cubic AsCa3N | diffusion Monte Carlo on cohesion (with LDA's fixed nodes, against r2SCAN+rVV10) | diffusion Monte Carlo correction to the cohesive energy -0.33 eV per atom
AlCuHf in Imma | r²SCAN | electric field gradient Vzz at Hf -1.92 ×10²¹ V/m² | quadrupole asymmetry parameter for hafnium 0.35 | Hf NQCC (absolute value) 157 MHz | max. NQR freq. (Hf) 33.1 MHz | electric field gradient Vzz at Cu 2.53 ×10²¹ V/m² | quadrupole asymmetry parameter for copper 0.83
B4Ti in P6/mmm | r²SCAN | net magnetization 0.00 Bohr magnetons per atom
cobalt thiophosphate (CoPS3) in C2/m | r2SCAN0 | local spin moment on Co 2.67 μ_B [lab value: ordered moment 3.5 μB (monoclinic layered, single crystal, for Co, 10 K, single-crystal neutron diffraction)]
antimony(III) oxychloride (SbOCl) in C2/m | r2SCAN+rVV10 | E_form -1.29 eV per atom [lab value: SbOCl (monoclinic, P21/c): formation enthalpy -374 kJ/mol]
CsF2PuSe in Cmcm | r2SCAN+rVV10 | electric field gradient Vzz at Cs -4.75 ×10²¹ V/m² | quadrupole asymmetry parameter for cesium 0.78 | Cs NQCC (absolute value) 0.394 MHz | max. NQR freq. (Cs) 0.079 MHz | electric field gradient Vzz at Se -3.98 ×10²¹ V/m²
A15 Cr3Pt, at 4.5 GPa | MS-B86bl | V/N 12.1 A^3/atom [lab value: Cr3Pt (Pm-3n) at ambient pressure: volume 13.03 Å³/atom (diffraction)]
Cs2Pd3Te4 in Fmmm, at 300 K | r2SCAN+rVV10 | median group speed of heat-carrying modes in the direction of best heat conduction 0.99 km/s | τ_median of heat carriers along the axis of largest κ 10 ps
C16H15NO4S in P-1 | r2SCAN+rVV10 | mean Bader basin volume V_Bader of C 9.7 Å^3 | mean Bader basin volume V_Bader of H 5.8 Å^3 | mean Bader basin volume V_Bader of O 15.8 Å^3 | mean Bader basin volume V_Bader of N 12.7 Å^3 | mean Bader basin volume V_Bader of S 15.8 Å^3
β-CoSn3 | r²SCAN | shear modulus G 47.3 GPa | Young's modulus E 110 GPa | crystal density 8.19 g/cm3 [lab value: CoSn3 (phase not stated): Young's modulus 98 GPa]
CaCrCuS3 in P2_1/m | r2SCAN+SOC | μ_orb of Cr (spins ∥ b) -0.022 μ_B
interface between crystalline Ta3MoC4 and HfO2 | r²SCAN (remark: a learned potential made the glass) | work function of the separated electrode 3.733 eV | unrelaxed work of separation 1.829 J m-2
Ra2AmNbO6 in Fm-3m | r²SCAN | Am spin moment magnitude (with SOC) 5.07 μ_B | total spin magnetization with SOC 5.82 μB per formula unit
InN in F-43m, interstitial In | r2SCAN with HSE06 band edges (remark: further charges may be stable) | trap level Et − Ev (3+/2+) 0.42 eV | trap depth Ec − Et (3+/2+) 0.05 eV | trap level Et − Ev (2+/+) 0.45 eV | trap depth Ec − Et (2+/+) 0.02 eV | trap level Et − Ev (+/0) 0.46 eV | trap depth Ec − Et (+/0) 0.01 eV
Ca2MoO4 in Pbca, (001) surface | r²SCAN | surface energy γ 1.03 J m-2
B4O11Sc2Sr2 in P-1, beryllium substituting for boron, site 2i at 0.15 0.84 0.9 | r2SCAN with HSE06 band edges (remark: further charges may be stable) | number of unpaired electrons in the +1 charge state 0.00 | number of unpaired electrons in the 0 charge state 1 | number of unpaired electrons in the -1 charge state 0.00
Ba3S4I2 in C2/c, Se on I's site, in equilibrium with the phases into which the crystal would decompose | r2SCAN+rVV10 with HSE06 band edges | formation energy ΔEf with the Fermi level at the center of the bandgap 0.14 eV
Zr2Pd on c-BN(001) | r²SCAN | interfacial energy 2.50 J m-2
LiO2Cl in Cmcm, at 3 GPa | rev-vdW-DF2 | calculated Eg^dir 2.507 eV
Sc5TaRh6 in Cmmm | r²SCAN | density of states at the Fermi level with spin-orbit coupling 0.71 per eV per atom | cohesive energy with SOC 5.87 eV per atom
PtGaGe in F-43m | GGA-PBEsol | lowest Γ-point phonon frequency excluding acoustic modes (imaginary reported as negative) 163.1 cm⁻¹ | 300 K electron mean free path 8.301 nm
C17H20Br2O in P21 | r2SCAN+rVV10 | C 2p orbital occupancy per atom 2.8 | centroid of the occupied C 2p PDOS (E_VBM = 0) -4.91 eV | H 1s orbital occupancy per atom 0.7 | centroid of the occupied H 1s PDOS (E_VBM = 0) -5.22 eV | O 2p orbital occupancy per atom 4.5 | centroid of the occupied O 2p PDOS (E_VBM = 0) -4.17 eV
AlCo3Si5 in C2/c | r²SCAN | ε2^inter(3 eV) 10 | ε2^inter(5 eV) 8.4
AsP3Ru2 in Pm | HSE | optical permittivity ε_opt 15.6 | index of refraction 3.94 | birefringence Δn 0.321 | R (below Eg) 0.355 | electronic polarizability 18.0 Å³ per formula unit
CaGa2In2Ir in Pmma | r²SCAN | Ir 5d orbital occupancy per atom 8.1 | DOS-weighted average of E − EF over occupied Ir 5d states -3.03 eV | In 5s orbital occupancy per atom 1.1 | DOS-weighted average of E − EF over occupied In 5s states -5.74 eV | In 5p orbital occupancy per atom 2.3 | DOS-weighted average of E − EF over occupied In 5p states -2.90 eV
double perovskite CoFeLa2O6 in R-3 | HSE | lattice parameter a 5.478 angstrom | c-axis length 13.17 angstrom | crystal density 7.112 g/cm3 | mean nearest-neighbor separation 2.023 angstrom | min. internuclear distance 1.914 angstrom
melt-quenched amorphous 69.6SiO2-24.2Al2O3-6.2TiO2 (mol%) | a learned potential | density (d) 2.434 g/cm3 | number of atoms per unit volume 71.474 atoms/nm³ | mean cation coordination number 4.113
Ge2IrPt in Pmc2_1 | r²SCAN | unscreened intraband plasma energy 3.81 eV | smallest eigenvalue of the unscreened plasma frequency tensor 2.81 eV | fraction of incident sunlight absorbed by an opaque specimen 51 % | fraction of daylight transmitted by a 10-nm-thick film 23 % | mean imaginary dielectric constant ε₂ due to interband transitions at wavelengths of 800 to 2500 nm 14
Au3GaSr2 in Fmmm | r²SCAN | E_form -0.74 eV per atom
BGe3Nb5 in P6_3/mcm | r²SCAN | phonon energy at 50% accumulation of the 77 K electrical resistivity 18 meV
AgHoPb(10-10) surface in P6_3mc, half a layer of Ho termination above AgPb | r²SCAN | work function 2.81 eV
MoO6Sc2 in P4_2/mnm | r²SCAN | Sc root mean square displacement (1D RMSD) at 0 K 0.044 angstrom | Mo root mean square displacement (1D RMSD) at 0 K 0.033 angstrom | O root mean square displacement (1D RMSD) at 0 K 0.056 angstrom